First-principles data

DFT-r2SCAN predicts that Sc3ZrZn2 (P4/mmm) has a theoretical band gap of 0.00 eV.
WC predicts that BaAuZnGe2 (I4mm) has a theoretical band gap of 0.00 eV.
MS0 gives ε-InSe (at 4 GPa) a theoretical band gap of 0.89 eV. As measured, InSe (P-6m2) at ambient pressure has a band gap of 1.31 eV (4 K, near-band-edge photoluminescence peak).
DFT-HSE06 predicts that Sr2GeO2Se2 (No. 12) (same cell size and shape as Sr2GeO2S2) has a theoretical band gap of 2.68 eV.
r2SCANh gives PbMg15W8O40 (No. 8) a theoretical band gap of 2.67 eV.
TASK gives Ti2Pt3 (No. 63) (ε = +2.4% along [001], all other strain components zero) a theoretical band gap of 0.00 eV.
RS-DDH gives zinc blende BeS ((001) plane strained biaxially by +2%, remaining dimensions unchanged) a theoretical band gap of 4.30 eV. Experimentally, unstrained BeS (F-43m) has a band gap of 5.5 eV.
HISS predicts that Ca2ZnO2ClBr (No. 107) (same cell size and shape as Sr2ZnO2ClBr) has a theoretical band gap of 4.08 eV.
DFT-HSE06 gives Rb5PtO2Se (No. 123) a theoretical band gap of 1.63 eV.
DFT-HSE06 predicts that Au4Si (No. 87) has a theoretical band gap of 0.00 eV.
DFT-HSE06 predicts that NbW3 (No. 71) (at 8 GPa) has a theoretical band gap of 0.00 eV.
DFT-r2SCAN gives Ba6AgAu5 (No. 71) a theoretical band gap of 0.00 eV.
LAK gives BaLa2In2Se7 (No. 55) a theoretical band gap of 1.78 eV.
DFT-HSE06 gives Cd(NO3)(OH)·H2O (No. 61) a theoretical band gap of 5.21 eV.
DFT-r2SCAN gives ScHf4Zr3N8 (No. 166) a theoretical band gap of 0.00 eV.
DFT-HSE06 predicts that Na2BaCaCl6 (R3) has a theoretical band gap of 6.73 eV.
r2SCAN+rVV10 predicts that Ba4Bi2O (No. 107) has a theoretical band gap of 0.86 eV.
DFT-HSE06 predicts that C4O2SCl4 (No. 15) has a theoretical band gap of 3.04 eV.
DFT-HSE06 predicts that Ti4GaN2S (P-6m2) (on the lattice of Ti4GaC2S) has a theoretical band gap of 0.00 eV.
DFT-HSE06 gives Sc6O (No. 162) (ε_[0001] = -4.5%, uniaxial) a theoretical band gap of 0.00 eV.
DFT-HSE06 predicts that BaZnH2O2At2 (No. 8) has a theoretical band gap of 3.07 eV.
DFT-HSE06 predicts that Sr4HgF10 (No. 87) has a theoretical band gap of 5.72 eV.
DFT-r2SCAN predicts that calcite-type GaBO3 (R-3c) has a theoretical band gap of 4.95 eV.
DFT-r2SCAN gives Sc6FeZn5 (No. 71) a theoretical band gap of 0.00 eV.